Simulation summary

AlScBa2Se5 [Cmc2_1], 600 K by r²SCAN+rVV10 => median group velocity v_g of the heat carriers in the most thermally resistive direction 1.5 km s⁻¹, median τ_ph (heat carriers, lowest-κ direction) 11 ps
ordered Mg0.25Cd0.75Te [I-42m], (110) face, MgCdTe2-terminated, with Cd2Te2 beneath, from the bulk band edges by r²SCAN+rVV10 => surface IP 5.66 eV
Mn3Gd2Sb4S12 [P-1] by r2SCAN => splitting between the top valence band and the next same-spin band 0.12 eV
AuBaSF [Cmme] by r2SCAN => V_zz(Ba) -4.15 ×10²¹ V/m², Ba-site field-gradient asymmetry parameter 0.24, Ba quadrupolar coupling magnitude 23.7 MHz, highest ν_NQR(Ba) 12.0 MHz, V_zz(S) -12.0 ×10²¹ V/m², S-site field-gradient asymmetry parameter 0.05
InIr8La3 [R3m] by r2SCAN => volume-normalized absorption cross section of a small nanosphere in water (400–700 nm) 13 μm²/μm³, volume-normalized absorption cross section of a small nanosphere in water (700–1350 nm) 2.9 μm²/μm³
Y2SSe2 [Immm] by PBEsol => lowest zone-center optical phonon frequency (negative if imaginary) 92.16 cm^-1, average ε_∞ 7.394, direction-averaged lattice contribution to the thermal conductivity at 300 K 7.405 W/(m K), average κ_L at 300 K (isotopically pure) 7.522 W/(m K), n_avg (long-wavelength limit, mean over directions) 2.719
SrGeSe2 [Pmc2_1], conduction electrons by HSE06 + spin-orbit coupling => S at carrier concentration 1e+18 cm⁻³ and T = 300 K -362 μV K⁻¹, S at carrier concentration 1e+19 cm⁻³ and T = 300 K -175 μV K⁻¹, S at carrier concentration 1e+20 cm⁻³ and T = 300 K -50 μV K⁻¹
rock-salt NbN(100) grown on GdScO3(100) by r²SCAN+rVV10 (remark: this method failed a lab check: work of separation) => work of separation (WoS) 2.11 J m-2
TiNb2Au [P4mm] by r2SCAN => resistivity–mean free path product along the worst axis 12.0 ×10⁻¹⁶ Ω m²
MnInAlTe4 [I-4], at 600 K by r²SCAN+rVV10 => frequency at 50% cumulative lattice thermal conductivity for 100 nm grains 31 cm^-1, frequency at 90% cumulative lattice thermal conductivity for 100 nm grains 61 cm^-1
Mg4S2SeTe [Cm] by LDA (remark: doubtful: it includes the strain energy of another functional's geometry) => enthalpy of formation -1.28 eV atom⁻¹
Ni2La2GeSi [P-6m2], (10-10) face, terminated by 2 La, with NiSi beneath by r2SCAN => vacuum work function 2.45 eV
Pd2NbTaB2 [Amm2] by r2SCAN => B 2p orbital occupancy per atom 2.6, boron 2p band centre (filled states only, Fermi level at zero) -4.99 eV
NbRhFeO6 [P4_2nm] by r²SCAN+U => Nb quadrupolar coupling magnitude 36.2 MHz, highest ν_NQR(Nb) 6.04 MHz
ScLa2BaO5 [Immm] by r2SCAN => g(E_F) 0.16 per eV per atom
ReP3 [Pnma], holes by HSE06 + spin-orbit coupling => S at carrier concentration 1e+18 cm⁻³ and T = 600 K 194 μV K⁻¹, S at carrier concentration 1e+19 cm⁻³ and T = 600 K 311 μV K⁻¹, S at carrier concentration 1e+20 cm⁻³ and T = 600 K 167 μV K⁻¹, S at carrier concentration 1e+21 cm⁻³ and T = 600 K 73 μV K⁻¹
PbCdS2 [R3m] by MACE-MPA-0 (machine-learned potential) => mean atomic volume 30.7 Å3/atom
PdY2Ge [Amm2] by r2SCAN => electron-phonon interaction constant lambda 0.273, mean free path l_e of conduction electrons at 300 K 6.546 nm
K2Hf(AsO4)2 [P-3] by r2SCAN => ΔE_hull 0.0 meV/atom, crystal binding energy relative to isolated atoms 5.01 eV atom⁻¹, calculated density 3.98 g/cc, ΔH_f (incl. SOC) -2.201 eV atom⁻¹
In2Se2S [I4_1md], p-type carriers by r²SCAN + spin-orbit coupling => peak relaxation-time-normalized power factor at 300 K with S at least 100 μV K⁻¹ in absolute value 15 ×10¹⁰ W/(m K² s)
BaBPO5 [P3121] by r2SCAN => Froehlich coupling parameter of the electron polaron 2.82, electron-polaron binding energy E_b 162 meV, e⁻ polaron eff. mass 0.88 m_e, α_h 5.82, mean polar LO phonon energy 55 meV
SrLuCuS3 [Cmcm] by r2SCAN => energy separation ΔE to the next valence band 0.00 eV
YSrBaSbO6 [F-43m] by r²SCAN shifted to the HSE06 gap => photon energy at which the direct absorption coefficient reaches 10 μm⁻¹ 6.91 eV, coefficient of direct absorption for 589 nm light 0.00 per μm, ideal solar cell efficiency for a 0.5 μm thick absorber with direct absorption only 0.0 %
Hf3Ba2O8 [C2/m], O_{i} by r²SCAN with HSE06 band edges (remark: further charges may be stable) => E_ZPL (hole capture, initial charge -2) 3.11 eV, Franck–Condon relaxation energy on hole trapping by the -2 charge state 1.77 eV, E_em (radiative h⁺ capture, initial charge -2) 1.34 eV, emission bandwidth at 300 K for hole capture by a center of charge -2 0.75 eV
amorphous Hf54Al23Sr23 oxide by r²SCAN+rVV10 (remark: a learned potential made the glass) => optical dielectric constant 3.62, zero-frequency dielectric constant 15.1
ZnSrF4 [I4_1/a], F_{i}, at the chemical potential limit most favorable to the defect by r²SCAN with HSE06 band edges (remark: further charges may be stable) => formation energy in the +1 charge state with the Fermi level at the valence band maximum 0.93 eV, formation energy in the 0 charge state with the Fermi level at the valence band maximum 0.34 eV, formation energy in the -1 charge state with the Fermi level at the valence band maximum 3.18 eV
Ru2BiO7 [I2_12_12_1] by r2SCAN => Bi 6s partial density of states at the Fermi level per eV per Bi atom 0.068, Bi 6p partial density of states at the Fermi level per eV per Bi atom 0.033, Ru 4d partial density of states at the Fermi level per eV per Ru atom 0.30, O 2p partial density of states at the Fermi level per eV per O atom 0.13
Al4AuCu3Y2 [P-4m2] by r2SCAN (remark: metallic, and in good metals electrons carry most of the heat) => bulk-to-shear modulus ratio 2.22, longitudinal acoustic velocity 5.11 km s⁻¹, transverse elastic wave velocity v_t 2.71 km s⁻¹, mean sound velocity v_m 3.03 km s⁻¹, T_Debye 346 K, theoretical minimum κ_L 0.86 W/(m K)
NaIn2I3 [Immm] by r²SCAN+rVV10 => conduction-band effective mass 0.42 m_e
α-Co [P6_3/mmc], +2% [1-100] uniaxial strain by PBEsol => mean atomic volume 10.5 Å3/atom [measured: unstrained Co (P63/mmc): volume = 11.08 Å³/atom (diffraction)]
MgZnSe2 [Pmn21], Zn on Se's site, site 2a at 0 0.43 0.13, in the growth that favours it most by r²SCAN+rVV10 with HSE06 band edges => defect formation energy E^f for a mid-gap Fermi level 2.76 eV
MgSrP2O7 [P2_1/c] by r2SCAN => maximum phonon frequency 1213 cm^-1, frequency of the highest longitudinal optical (LO) mode at the Γ point 1213 cm^-1, mean vibrational frequency 490 cm^-1, θ_D (from mean phonon frequency) 939 K, maximum phonon gap 177 cm^-1, zero-point energy 91.1 meV/atom